Values from experiment

Experiment gives H6C5O2 (P212121, 52 atoms per cell, 163 K, diffraction) a unit-cell volume of 477.9 Å³.
Experiment gives Tc (hcp, P63/mmc, 2 atoms per cell) a unit-cell volume of 28.43 Å³.
Experiment gives H7C6Br2NO (P21/c, 68 atoms per cell, 120 K, diffraction) a unit-cell volume of 860.8 Å³.
Experiment gives RbZn4B3O9 (P2/c, Z = 2, diffraction) a unit-cell volume of 435.1 Å³.
Experiments find that BaTiCu4P4O17 (tetragonal square-cupola structure, P4212, Z = 2, diffraction) has a unit-cell volume of 656.6 Å³.
Experiments find that Tl (α, hexagonal, P63/mmc, 2 atoms per cell) has a unit-cell volume of 57.15 Å³.
Experiment gives MgSO4 (Pnma, 24 atoms per cell, 293 K, diffraction) a unit-cell volume of 272.5 Å³.
Experiment gives LaAl4Co (Pmma, Z = 2, diffraction) a unit-cell volume of 220.8 Å³.
Experiments find that Er(OH)3 (hexagonal, P63/m, Z = 2) has a unit-cell volume of 118.3 Å³.
Experiments find that Ag (fcc, Fm-3m, 4 atoms per cell, 298 K) has a unit-cell volume of 68.92 Å³.
Experiments find that K2Mn2Be3F12 (P213, Z = 4, 293 K, diffraction) has a unit-cell volume of 1023 Å³.
Experiments find that U3Ag2Ge2O16 (Pnma, Z = 4, 296 K, diffraction) has a unit-cell volume of 1334 Å³.
Experiment gives LiAlSiO4 (Pna21, Z = 4, diffraction) a unit-cell volume of 323 Å³.
Experiment gives V4Co2N (eta (filled Ti2Ni type), Fd-3m, Z = 16) a unit-cell volume of 1277 Å³.
Experiments find that GaPt3 (γ1', SiU3 type, I4/mcm, Z = 4) has a unit-cell volume of 235.6 Å³.
Experiments find that BaTe (NaCl (B1) type, Fm-3m, Z = 4) has a unit-cell volume of 342.9 Å³.